| crystal | space group | system | theory | remark | top zone-centre optical mode [cm^-1] | experiment |
|---|---|---|---|---|---|---|
| B2 RuZr | - | -3% biaxial strain in the (001) plane | r2SCAN meta-GGA | without LO-TO splitting | 202 | - |
| PtRuW2 | Pmm2 | - | PET-OMAD-S (machine-learned potential) | without LO-TO splitting | 203 | - |
| Ga2InSb3 | P3m1 | - | r2SCAN meta-GGA | without LO-TO splitting | 216 | - |
| C3NbTaV | I4mm | - | PET-OMAD-S (machine-learned potential) | without LO-TO splitting | 761 | - |
| CMoN2Ta2 | Amm2 | - | PET-OMat-S (machine-learned potential) | without LO-TO splitting | 735 | - |
| As2B2GaSb | I-4m2 | - | DFT-LDA | without LO-TO splitting | 628 | - |
| ordered W0.25Mo0.75 | P2/m | - | EAM (force field) | without LO-TO splitting | 279 | - |
| MgZn2O3 | I4/mmm | - | DFT (PBEsol) | without LO-TO splitting | 513 | - |
| magnesite (CMgO3) | - | - | PET-OMAD-S (machine-learned potential) | without LO-TO splitting | 1434 | highest zone-centre phonon 1446 cm⁻¹ (single crystal, Raman) |
| GaAlSb2 | R3m | +2.25% shear strain between [1-100] and [11-20] | DFT (PBEsol) | without LO-TO splitting | 317 | - |
| fluorite-type Ga2Pt | Fm-3m | - | DFT (PBEsol) | without LO-TO splitting | 171 | - |
| KLiSe | P4/nmm | - | PET-OMAD-S (machine-learned potential) | without LO-TO splitting | 362 | - |
| PtSe | - | 2D form, on the lattice of PtTe | rev-vdW-DF2 | without LO-TO splitting | 190 | - |
| Ba(OH)F | Pmn21 | - | r2SCAN meta-GGA | without LO-TO splitting | 3638 | - |
| AlAsBN | R3m | - | DFT (PBEsol) | without LO-TO splitting | 866 | - |
| AsCsO4Pb | C2 | - | r2SCAN meta-GGA | without LO-TO splitting | 814 | - |